Simulation summary

[DFT (r2SCAN)] Zn2CaTeO6 in R3: √⟨u²⟩ per Cartesian component for Ca at 0 K = 0.046 Å, √⟨u²⟩ per Cartesian component for Zn at 0 K = 0.046 Å, √⟨u²⟩ per Cartesian component for Te at 0 K = 0.029 Å, √⟨u²⟩ per Cartesian component for O at 0 K = 0.058 Å
[r2SCAN+rVV10] BiCa2BaAs in P4mm: Pugh ratio (K/G) = 2.64, longitudinal acoustic velocity = 3.11 km s⁻¹, transverse acoustic velocity = 1.56 km s⁻¹, average elastic wave velocity v_m = 1.75 km s⁻¹, Debye characteristic temperature = 152 K, minimal lattice thermal conductivity (k_min) = 0.30 W/m·K
[BLYP] SnGe11 in Pmm2: electronic density of states near the Fermi level (within about 0.4 eV) = 0.047 states/eV per atom
[DFT (r2SCAN)] ErAsSe in Pnma: average self-force constant of Er = 122 N/m, average self-force constant of As = 101 N/m, average self-force constant of Se = 120 N/m
[DFT (r2SCAN)] IrSiTe in P21/c, at 300 K: frequency ω at which the normalized cumulative κ_L reaches 50% = 69 cm^-1, frequency ω at which the normalized cumulative κ_L reaches 90% = 115 cm^-1
[a photodiode's simulation (drift-diffusion, with HSE06's gap and carriers and r2SCAN+rVV10's spectrum)] InSe2 in C2/m: photodiode 3 dB bandwidth = 15.06 GHz, bandwidth-efficiency product (BEP) = 1.20 GHz, saturation current density J_sat = 4498.0 A/cm², quantum efficiency η at λ = 850 nm = 8 %
[DFT (r2SCAN)] InMn7N2 in P4/mmm: ΔH_f = -0.32 eV atom⁻¹
[DFT (PBEsol)] LiFrPo in P4/nmm, Pt substituting for Li, 1 out of 8 (remark: doubtful: the moment doesn't fit the electron count, so bands are partly filled on this k-mesh): total magnetization of the cell = 0.850 Bohr magnetons, largest single-site spin moment (m_max) = 0.323 Bohr magnetons
[r2SCAN + SOC] Al2BaP2 in P2_1/c (remark: The undoped crystal's own electrons and holes change the coefficient by 10 μV/K or more up to 10¹⁸ per cm³ at 900 K, and the second set's often at heavier doping and lower temperature too. Those values hang on the gap, and on giving electrons and holes the same relaxation time. r2SCAN usually makes a gap too narrow. HSE06 gives these bands a gap of 1.56 eV): relaxation-time-normalized electrical conductivity of the undoped crystal along its most conductive axis at 600 K = 6.2e-05 ×10¹⁸ per Ω m s, relaxation-time-normalized electrical conductivity of the undoped crystal along its most conductive axis at 900 K = 0.0061 ×10¹⁸ per Ω m s, σ/τ (no doping, second principal direction, T = 600 K) = 4e-05 ×10¹⁸ per Ω m s, σ/τ (no doping, second principal direction, T = 900 K) = 0.0047 ×10¹⁸ per Ω m s, σ_3/τ (undoped, 600 K) = 3e-05 ×10¹⁸ per Ω m s, σ_3/τ (undoped, 900 K) = 0.0032 ×10¹⁸ per Ω m s
[hybrid DFT (HSE06)] GaCu2AuTe4 in Amm2: calculated bandgap = 0.00 eV
[r2SCAN+rVV10 with HSE06 band edges] stannite Ag2CdGeSe4 in I-42m, Cd on Ge's site: number of unpaired electrons (q = 0) = 2, number of unpaired electrons (q = -1) = 1, number of unpaired electrons (q = -2) = 0.00
[DFT (r2SCAN)] NH4AgCl3 in P-4m2: unscreened free-carrier plasma energy ħω_p = 3.30 eV, unscreened plasma energy (minimum over polarisation directions) = 3.25 eV, lowest volume plasmon energy E_p = 2.27 eV, transparency bandwidth above the plasmon resonance = 3.35 eV, −Re(ε)/Im(ε) at a wavelength of 633 nm = 0.71, solar energy absorption of an opaque layer = 54 %
[DFT (r2SCAN)] LiPN2 in I-42d, at 600 K: third-order anharmonic force in classically sampled thermal configurations as a percent of the harmonic force = 18, 100 × τ_4ph⁻¹/τ_total⁻¹ for heat-carrying modes = 9, percentage contribution of tunneling to thermal conductivity = 3
[DD-RSH-CAM] La3AlO6 in Cmc21, Zr on La's site, site 8b at 0.19 0.39 0.04 (remark: further charges may be stable): (1+/1-) thermodynamic transition level above the valence band edge = 5.94 eV, (1+/1-) thermodynamic transition level below the conduction band edge = 1.22 eV
[DFT (r2SCAN)] Hg2LiBSe4 in I-4, +3% biaxial strain parallel to (001), zero out-of-plane strain: strain energy E_s = 13.71 meV/atom, avg. in-plane stress (+ = tension) = 2.955 GPa
[DFT (r2SCAN)] Pt6MgY in P4/mmm: ΔH_f = -0.83 eV atom⁻¹
[DFT (r2SCAN)] AlCuAu2 in C2/m: resistivity–mean free path product along the worst axis = 11.7 ×10⁻¹⁶ Ω m²
[r2SCAN with HSE06 band edges] GaAlN2 in P3m1, Mg on Ga's site (remark: further charges may be stable): number of unpaired electrons (q = 0) = 1, number of unpaired electrons (q = -1) = 0.00
[r2SCAN+rVV10] AlBiSeCl4 in I-4: atomic volume = 28.3 Å3/atom; vs experiment: volume = 28.73 Å³/atom (diffraction)
[DFT (r2SCAN)] NaCuMnSe2 in P3m1: electron band mass = 0.24 mₑ
[DFT (r2SCAN)] BaZn2O3 in Immm, at 300 K: lattice contribution to the thermal conductivity = 4.1 W/m·K, lattice thermal conductivity κ_l in the absence of isotopic disorder = 4.1 W/m·K, phonon thermal conductivity for a grain size of 100 nm = 3.0 W/m·K, phonon thermal diffusivity = 1.5 mm²/s, volumetric heat capacity at constant volume = 2.69 MJ/(m³ K), mode-heat-capacity-weighted average anharmonic linewidth as a percentage of frequency = 4.8
[LAK] MgSn2O3 in Pmn2_1, under biaxial strain of -1% in the (001) plane: direction-averaged hole mass m_h (harmonic mean) = 0.507 mₑ, median of the optical transition energies = 4.262 eV
[DFT (r2SCAN)] hexagonal VSi2: CIELAB lightness L* = 76, colour parameter a* = 0.00, colour coordinate b* = 5, chroma C* = 5
[r2SCAN+rVV10] SiCl2 in Pnma: hole effective mass along the b axis = 0.24 mₑ, hole effective mass along the a axis = 3.5 mₑ, m_h* along c = 17 mₑ